NaCsS (P4/nmm) (0.5 GPa) was studied in DFT (PBEsol), where its change in cell volume equals -1.998 %.

Within PET-MAD-S 1.6 (machine-learned potential), 1T-palladium ditelluride (under biaxial strain of -2.4% in the (0001) plane) is found to have a softest optical mode frequency at q = 0 (negative if unstable) of 86.57 1/cm.

BePbGeO$_{4}$ (R3) was studied in r2SCAN meta-GGA, where its D$_{calc}$ equals 6.06 g/cm3 and its signed distance to the hull of all other phases (positive above) equals 25 meV atom⁻¹.

Within TPSS, HgF2 (Fm-3m) (at 6 GPa) is found to have an electron effective mass of 0.30 m₀.

Within r2SCAN meta-GGA, GeReO$_{4}$ (P2/c) is found to have a total magnetic moment per atom of 0.00 μ_B/atom.

Within DFT (PBEsol), KLaS2 (R-3m) (+1.5% biaxial strain in the (0001) plane) (remark: without LO-TO splitting) is found to have an ω$_{max}$(Γ) of 232 1/cm.

aluminum arsenide (AlAs) (under biaxial strain of +1.5% in the (110) plane) was studied in DFT (PBE), where its softest optical mode frequency at q = 0 (negative if unstable) equals 333.4 1/cm.

Within r2SCAN meta-GGA, FeTaSb (Pnma) is found to have a largest local moment of 1.87 μ_B, a saturation magnetization of 0.00 T, a modulus of the electron spin polarization P(E$_{F}$) of 0.0 % and a magnetic energy difference ΔE = E$_{other}$ − E$_{FM}$ (lowest-energy other order) of -29 meV per magnetic atom.

Within SevenNet-0 (machine-learned potential), ordered ZnS$_{0.5}$Se$_{0.5}$ (P3m1) is found to have a softest optical mode frequency at q = 0 (negative if unstable) of 67.57 1/cm.

Cr$_{4}$Rb$_{3}$O$_{12}$ (R3) was studied in r²SCAN+rVV10, where its volume per atom equals 15.9 A^3/atom.

Within r2SCAN meta-GGA, rhenium sulfide selenide (ReSeS) (F-43m) is found to have a volume per atom of 19.0 A^3/atom.

Within DFT (PBE), SiC7 (P-43m) (-1% biaxial strain in the (001) plane) is found to have a low-frequency dielectric constant of 7.1.

Cd$_{2}$SeCl$_{2}$ (P3m1) was studied in r²SCAN+rVV10, where its calculated E$_{g}$^dir equals 0.56 eV.

Within GFN1-xTB (tight binding), rock-salt TiN (Fm-3m) (+1% biaxial strain in the (110) plane, other dimensions held) is found to have an elastic strain energy of 3.685 meV atom⁻¹ and a half-trace of the in-plane stress tensor (compression negative) of 5.146 GPa.

Pb$_{2}$InZnBa (I4mm) was studied in r2SCAN meta-GGA, where its D$_{calc}$ equals 8.07 g/cm3, its signed distance to the hull of all other phases (positive above) equals 13 meV atom⁻¹, its cohesive energy equals 2.74 eV atom⁻¹ and its DOS at the Fermi level equals 0.30 per eV per atom.

GeAsP (Pmc2$_{1}$) was studied in r2SCAN meta-GGA, where its lightest principal electron mass equals 0.39 m₀, its maximum directional electron effective mass equals 1.01 m₀, its conduction-band density of states effective mass equals 2.55 m₀, its interband spacing to the next-higher band at the electron band edge equals 0.50 eV, its minimum interband spacing to the next-higher band over near-edge electron states equals 0.00 eV and its hole effective mass in the lightest direction equals 0.54 m₀.

CrKBr$_{2}$F$_{2}$ (P-62m) was studied in r²SCAN+U, where its formation energy equals -2.22 eV atom⁻¹.

Within DFT (PBE), PbCaTe$_{2}$ (P4/mmm) is found to have a volume per atom of 34.2 A^3/atom.

Ga$_{3}$Ni$_{2}$Sb (R-3m) was studied in r2SCAN meta-GGA, where its D$_{calc}$ equals 7.19 g/cm3, its signed distance to the hull of all other phases (positive above) equals 64 meV atom⁻¹, its cohesive energy equals 3.70 eV atom⁻¹ and its DOS at the Fermi level equals 0.34 per eV per atom.

paraelectric hexagonal GaYO$_{3}$ was studied in r2SCAN meta-GGA, where its low-frequency dielectric constant equals 19.3.

Experimentally, CaC2 (P-1) has a volume of 16.32 Å³/atom (diffraction). calcium carbide (CaC$_{2}$) (I4/mmm) was studied in r²SCAN+rVV10, where its volume per atom equals 15.7 A^3/atom.

AlBN$_{2}$ (Pm) ([010]–[100] shear strain: +5.4%) was studied in HSE06@PBE, where its calculated lowest direct bandgap equals 4.475 eV.

Within r2SCAN meta-GGA, Na7Pd4As (P3m1) (no spin) is found to have a formation energy of -0.20 eV atom⁻¹.

Within r²SCAN+rVV10, from the optical spectrum, Ga$_{2}$Zr (Cmmm) is found to have a ħω_p (Drude) of 4.24 eV.